First-principles data

HSE06+D3 gives HgHSF (space group P21/m) a computed direct gap Eg^dir of 3.80 eV, a computed Eg (with SOC) of 3.82 eV, a ρ_calc of 5.57 g cm⁻³ and an E_compound − E_competing phases of 70 meV/atom.

hybrid DFT (HSE06) predicts that ZrSnF6 (space group Cmme) has a computed direct gap Eg^dir of 5.34 eV, a computed Eg (with SOC) of 5.29 eV and a computed min. direct gap (incl. SOC) of 5.29 eV.

r2SCAN+rVV10 gives Ac2NpN2Te2 (space group C2/m) a computed direct gap Eg^dir of 0.25 eV and a computed Eg (with SOC) of 0.07 eV.

hybrid DFT (HSE06) gives robinsonite (Pb4Sb6S13) a computed direct gap Eg^dir of 1.46 eV, a computed Eg (with SOC) of 1.39 eV and a computed min. direct gap (incl. SOC) of 1.39 eV.

hybrid DFT (HSE06) gives Lu2TiO5 (space group Pnma) a computed direct gap Eg^dir of 4.89 eV, a computed Eg (with SOC) of 4.83 eV and a computed min. direct gap (incl. SOC) of 4.87 eV.

hybrid DFT (HSE06) predicts that ZnSnSbAs (space group Cc) has a computed direct gap Eg^dir of 0.51 eV, a computed Eg (with SOC) of 0.37 eV and a computed min. direct gap (incl. SOC) of 0.37 eV.

hybrid DFT (HSE06) gives CrIrSbO6 (space group P42nm) a computed direct gap Eg^dir of 1.70 eV.

hybrid DFT (HSE06) predicts that FeTiTaO6 (space group P42nm) has a computed direct gap Eg^dir of 3.46 eV and a computed Eg (with SOC) of 3.43 eV.

hybrid DFT (HSE06) gives Ba2PtH6 (space group Cmce) a computed direct gap Eg^dir of 2.72 eV.

r2SCAN0 gives rock-salt LaP (space group Fm-3m) a computed direct gap Eg^dir of 1.29 eV.

hybrid DFT (HSE06) predicts that BaSiB2Se6 (space group P1) has a computed direct gap Eg^dir of 3.26 eV and a computed Eg (with SOC) of 3.05 eV.

GW (G0W0@r2SCAN) gives La2MoO6 (space group I41/acd) a computed direct gap Eg^dir of 4.89 eV, a QP weight at the VBM of 0.76, a QP weight at the CBM of 0.79, a computed Eg (with SOC) of 4.76 eV and a computed min. direct gap (incl. SOC) of 4.88 eV. In the lab, it shows an optical gap of 3.65 eV (at an unstated temperature, by reflection spectroscopy, on a powder).

hybrid DFT (HSE06) gives CsNaMg2Bi2 (space group P4mm) a computed direct gap Eg^dir of 0.75 eV, a computed Eg (with SOC) of 0.05 eV and a computed min. direct gap (incl. SOC) of 0.16 eV.

hybrid DFT (HSE06) gives Tm(SO4)(OH) (space group P21/c) (remark: 4f levels left out) a computed direct gap Eg^dir of 7.78 eV.

hybrid DFT (HSE06) gives SrMnGe (space group P4/nmm) a computed direct gap Eg^dir of 0.31 eV.

r2SCAN+rVV10 predicts that Ba3BiN (space group P63/mmc) has a computed direct gap Eg^dir of 1.06 eV and a computed Eg (with SOC) of 0.74 eV.